The point defect K_{Li} (6-fold site) in monoclinic Li2CrCl4 (C2/c, no. 15) (1 out of 8) was studied in DFT-r2SCAN (remark: not the ground state), where its unit-cell parameter a equals 10.29 angstrom, its cell length b equals 10.44 angstrom, its c-axis length equals 7.592 angstrom, its average distance from the dopant site to its 6 nearest neighbors equals 2.935 angstrom and its relative change in volume per atom equals 6.176 %. orthorhombic Ba2GdInTe5 (Cmc2_1, no. 36) was studied in optB86b-vdW, where its unit-cell parameter a equals 4.565 angstrom, its cell length b equals 20.199 angstrom and its c-axis length equals 14.099 angstrom. When Ba2GdInTe5 (Cmc21) is measured, a = 4.501, b = 20.064, c = 14.078 Å (153 K, diffraction, on the paper's own axes). Ag2GaBO4 (I-4) (+0.75% biaxial strain in the (001) plane) was studied in DFT-HSE06, where its unit-cell parameter a equals 4.931 angstrom, its c-axis length equals 7.458 angstrom, its calculated density equals 6.597 g/cm³, its average nearest-neighbor distance equals 1.763 angstrom, its minimum first-shell distance around Ag equals 2.363 angstrom and its maximum first-shell bond length around silver equals 2.465 angstrom. orthorhombic LuNiIn2 (Cmcm, no. 63) was studied in DFT-r2SCAN, where its unit-cell parameter a equals 4.240 angstrom, its cell length b equals 10.25 angstrom, its c-axis length equals 7.332 angstrom, its calculated density equals 9.655 g/cm³ and its average nearest-neighbor distance equals 2.702 angstrom. Within rVV10, SnBi2Se2Te2 (R3m) (-1.6% biaxial strain in the (0001) plane) is found to have a unit-cell parameter a of 4.313 angstrom, a c-axis length of 41.94 angstrom, a calculated density of 7.003 g/cm³, an average nearest-neighbor distance of 2.995 angstrom, a minimum first-shell distance around Bi of 2.915 angstrom and a maximum first-shell bond length around bismuth of 3.250 angstrom. Within DFT-r2SCAN, Y5Ir4Ni (P4/mmm) is found to have a unit-cell parameter a of 3.359 angstrom, a c-axis length of 17.54 angstrom, a calculated density of 10.67 g/cm³, an average nearest-neighbor distance of 2.945 angstrom and a shortest interatomic distance d_min of 2.932 angstrom. Within DFT-r2SCAN, monoclinic AgHg2InS4 (Cm, no. 8) is found to have a unit-cell parameter a of 15.21 angstrom, a cell length b of 4.147 angstrom, a c-axis length of 7.210 angstrom, a calculated density of 6.155 g/cm³, an average nearest-neighbor distance of 2.494 angstrom and a β (conventional cell) of 116.9 degrees. Within DFT-r2SCAN, tetragonal V5Se4 (I4/m, no. 87) ((001)-plane biaxial strain: +0.75%) is found to have a unit-cell parameter a of 9.343 angstrom, a c-axis length of 3.321 angstrom, a calculated density of 6.537 g/cm³, an average nearest-neighbor distance of 2.495 angstrom, a minimum first-shell distance around V of 2.476 angstrom and a maximum first-shell bond length around vanadium of 2.677 angstrom. Pd substituting for Pt (12-fold site) in CrPt5As (P4/mmm) (1 in 20) was studied in DFT-PBEsol, where its unit-cell parameter a equals 3.906 angstrom, its c-axis length equals 7.075 angstrom, its average distance from the dopant site to its 12 nearest neighbors equals 2.751 angstrom and its relative change in volume per atom equals -0.160 %. tetragonal La2AuGe (P4/mmm, no. 123) was studied in DFT-PBEsol, where its unit-cell parameter a equals 3.634 angstrom and its c-axis length equals 7.671 angstrom. tetragonal FeCoPd6 (P4/mmm, no. 123) was studied in DFT-PBEsol, where its unit-cell parameter a equals 3.809 angstrom, its c-axis length equals 7.630 angstrom, its calculated density equals 11.30 g/cm³, its average nearest-neighbor distance equals 2.693 angstrom, its minimum first-shell distance around Co equals 2.692 angstrom and its maximum first-shell bond length around cobalt equals 2.694 angstrom. tetragonal Ni3P (I-4, no. 82) was studied in MS2, where its unit-cell parameter a equals 8.850 angstrom and its c-axis length equals 4.308 angstrom. In the lab, Ni3P (I-4) shows a = 8.954 Å (Ni3P type, 298 K, powder XRD). Within DFT-r2SCAN, trigonal TiMoCN (P-3m1, no. 164) is found to have a unit-cell parameter a of 2.916 angstrom and a c-axis length of 11.02 angstrom. orthorhombic Ga3AlPAs3 (Pmm2, no. 25) ((001)-plane biaxial strain: -3%) was studied in DFT-r2SCAN, where its unit-cell parameter a equals 3.855 angstrom, its cell length b equals 3.855 angstrom, its c-axis length equals 11.51 angstrom, its calculated density equals 4.774 g/cm³, its average nearest-neighbor distance equals 2.398 angstrom and its minimum first-shell distance around Ga equals 2.365 angstrom. hexagonal MoN2 (P-6m2, no. 187) (at 10 GPa) was studied in DFT-r2SCAN, where its unit-cell parameter a equals 2.876 angstrom, its c-axis length equals 3.862 angstrom, its calculated density equals 7.440 g/cm³, its average nearest-neighbor distance equals 1.613 angstrom, its minimum first-shell distance around N equals 1.383 angstrom and its maximum first-shell bond length around nitrogen equals 1.383 angstrom. rhombohedral Ag3TaSSe3 (R3m, no. 160) was studied in DFT-HSE06, where its unit-cell parameter a equals 8.750 angstrom, its c-axis length equals 11.09 angstrom, its calculated density equals 5.241 g/cm³, its average nearest-neighbor distance equals 2.454 angstrom, its minimum first-shell distance around Se equals 2.454 angstrom and its maximum first-shell bond length around selenium equals 2.665 angstrom. Within DFT-r2SCAN, rhombohedral V2Ru3Ge2 (R3m, no. 160) is found to have a unit-cell parameter a of 4.167 angstrom, a c-axis length of 20.24 angstrom, a calculated density of 9.007 g/cm³, an average nearest-neighbor distance of 2.486 angstrom and an average distance from V to its 11 nearest neighbors of 2.720 angstrom. SiGe (P-6m2) was studied in DFT-r2SCAN, where its unit-cell parameter a equals 3.906 angstrom, its c-axis length equals 6.453 angstrom, its calculated density equals 3.922 g/cm³, its average nearest-neighbor distance equals 2.381 angstrom and its closest contact distance among atoms other than hydrogen equals 2.365 angstrom. Within DFT-r2SCAN, the point defect Cr_{Mg} in orthorhombic MgB4 (Pnma, no. 62) (1 out of 8) is found to have a unit-cell parameter a of 5.458 angstrom, a cell length b of 4.377 angstrom, a c-axis length of 7.417 angstrom, an average distance from the dopant site to its 5 nearest neighbors of 2.420 angstrom and a relative change in volume per atom of -0.246 %. tetragonal LiYF4 (I4_1/a, no. 88) was studied in LAK, where its unit-cell parameter a equals 5.168 angstrom and its c-axis length equals 10.800 angstrom. When it is measured, a = 5.167, c = 10.733 Å (scheelite). Within revPBE, monoclinic YCd4O(BO3)3 (Cm, no. 8) is found to have a unit-cell parameter a of 8.091 angstrom, a cell length b of 16.105 angstrom, a c-axis length of 3.556 angstrom and a beta of 100.56 degrees. The point defect Zr_{Ti} (site 5 of 5) in orthorhombic HfTi5C2N4 (Pmm2, no. 25) (1 out of 20) was studied in DFT-r2SCAN, where its unit-cell parameter a equals 3.074 angstrom, its cell length b equals 4.332 angstrom, its c-axis length equals 9.221 angstrom, its average distance from the dopant site to its 6 nearest neighbors equals 2.214 angstrom and its relative change in volume per atom equals 1.153 %. Within DFT-r2SCAN, hexagonal La3CrAlS7 (P6_3, no. 173) is found to have a unit-cell parameter a of 10.24 angstrom and a c-axis length of 6.057 angstrom. δ-MoN (P6_3mc, no. 186) was studied in DFT-r2SCAN, where its unit-cell parameter a equals 5.735 angstrom and its c-axis length equals 5.642 angstrom. In the lab, it shows a = 5.725, c = 5.608 Å (hexagonal, N superlattice).